Simulation summary

paraelectric Sn<sub>2</sub>P<sub>2</sub>S<sub>6</sub>
functional: r2SCAN shifted to the HSE06 gap
static refractive index n(0): 2.70
optical permittivity ε<sub>opt</sub>: 7.27
refractive index n (λ = 589 nm): 2.95
static electronic birefringence: 0.130
birefringence at a wavelength of 589 nm: 0.177
direct-transition absorption onset at α = 1 × 10⁴ cm⁻¹: 2.74 eV
experimental value: Sn2P2S6 (Pc): refractive index = 2.8 (single crystal, at 1313 nm)

inverse spinel Zn<sub>2</sub>SnO<sub>4</sub> in Imma, aluminum incorporated on the tin sublattice
functional: r2SCAN with HSE06 band edges
remark: further charges may be stable
trap level E<sub>t</sub> − E<sub>v</sub> (0/-): 0.83 eV
trap depth E<sub>c</sub> − E<sub>t</sub> (0/-): 1.99 eV

NiAl in P2<sub>1</sub>3
functional: r²SCAN
mean atomic volume: 12.0 Å³/atom
experimental value: NiAl (Pm-3m): volume = 11.96 Å³/atom (diffraction)

KCr(C2O4)2·2H2O in C2/m
functional: r2SCAN+U
bulk modulus B: 22 GPa

Sr2MnWO6 in P21/c
functional: HSE12
remark: not the ground state
calculated widest gap in the density of states around E<sub>F</sub>: 2.898 eV
calculated HOMO-LUMO energy gap ΔE<sub>HL</sub>: 2.898 eV
largest single-site spin moment (m<sub>max</sub>): 4.410 Bohr magnetons
experimental value: ordered moment = 4.54 μB (for Mn, 2.4 K, neutron powder diffraction)

Pm-3m YMg(100) on P63/mmc LiNbO2(0001)
functional: r2SCAN+rVV10 with HSE06 band edges
remark: this method failed a lab check: a barrier's change between two metals on one substrate
barrier height Φ<sub>Bn</sub>: 0.75 eV
barrier height Φ<sub>Bp</sub>: 1.61 eV

BaZnSn in P6<sub>3</sub>/mmc
functional: PBEsol+SOC
maximum phonon energy: 22 meV

CeNi(BO<sub>3</sub>)<sub>2</sub> in R-3
functional: HSE06
calculated direct band gap: 2.99 eV

LaInTeO6 in P312, (0001) surface, ending in half a plane of La over 3 O, from the bulk band edges
functional: HSE06
surface ionisation energy: 6.09 eV

Sc<sub>4</sub>CoCu<sub>3</sub> in P4/mmm
functional: AM05
E<sub>f</sub>: -0.26 eV atom⁻¹

Na<sub>2</sub>BeO<sub>2</sub> in Ibam
functional: r²SCAN
mean atomic volume: 10.1 Å³/atom
experimental value: Na2BeO2 (P21): volume = 11.89 Å³/atom (diffraction)

Hf<sub>4</sub>PtS<sub>6</sub>Se<sub>4</sub> in P3m1
functional: PET-MAD-S 1.6+D3(BJ) (machine-learned potential)
lowest zone-center optical phonon frequency (negative if imaginary): 12.48 cm-1

SrCaMo2O8 in I-4
functional: HSE06+BSE
binding energy E<sub>bind</sub> of the lowest momentum-direct exciton: 1.629 eV
spectral position of the lowest-energy bright exciton: 3.845 eV
n(589 nm) with excitonic effects: 2.064

amorphous La<sub>2</sub>Hf<sub>2</sub>O<sub>7</sub>, lead incorporated on the hafnium site, site average
functional: HSE06
remark: this method failed its lab check; a learned potential made the glass
trap level E<sub>t</sub> − E<sub>v</sub> (0/-): 2.82 eV
trap depth E<sub>c</sub> − E<sub>t</sub> (0/-): 2.51 eV
trap level E<sub>t</sub> − E<sub>v</sub> (-/2-): 1.69 eV
trap depth E<sub>c</sub> − E<sub>t</sub> (-/2-): 3.64 eV
trap level E<sub>t</sub> − E<sub>v</sub> (0/2-): 2.26 eV
trap depth E<sub>c</sub> − E<sub>t</sub> (0/2-): 3.07 eV

ZrVGa in I4/mmm
functional: PET-OMat-S (machine-learned potential)
E<sub>f</sub>: -0.37 eV atom⁻¹

CaGe<sub>4</sub>O<sub>9</sub> in C2, chlorine incorporated on the oxygen sublattice, Wyckoff site 4c, atomic coordinates 0.22, 0.67, 0.4
functional: r2SCAN with HSE06 band edges
number of singly occupied orbitals in the +1 charge state: 0.00
number of singly occupied orbitals in the 0 charge state: 1
number of singly occupied orbitals in the -1 charge state: 0.00